First-principles data

Task: estimate the GGA-PBEsol result for Hf4ZrC5 (110) (space group No. 87) (5.2 Å film).
Answer: density of states within about 0.2 eV of the Fermi energy 0.155 states/eV per atom

Q: What does r²SCAN give for 3R-MoS2 (space group R3m)?
A: The S rms vibrational amplitude per axis at 0 K is 4.4 pm, the S rms vibrational amplitude per axis at 300 K is 7.5 pm, the Mo rms vibrational amplitude per axis at 0 K is 3.1 pm and the Mo rms vibrational amplitude per axis at 300 K is 6.5 pm.

Task: estimate the r²SCAN result for Pd5TlP (space group No. 123).
Answer: Pd 4d projected DOS at the Fermi level (states/eV per Pd atom) 0.10, Tl 6s projected DOS at the Fermi level (states/eV per Tl atom) 0.043, Tl 6p projected DOS at the Fermi level (states/eV per Tl atom) 0.15 and P 3p projected DOS at the Fermi level (states/eV per P atom) 0.18

Q: What does GGA-PBEsol give for bridgmanite (magnesium metasilicate)?
A: The lowest zone-centre optic mode frequency (negative when imaginary) is 173.3 1/cm, the average high-frequency dielectric constant is 3.423 and the zero-frequency electronic refractive index (directional average) is 1.850.
When it is measured, the refractive index is 1.738 (orthorhombic perovskite, single crystal, at 589 nm, greatest principal value). When MgSiO3 (Pbca) is measured, the electronic permittivity is 2.76 (along a, 60 K, polarised infrared reflectance).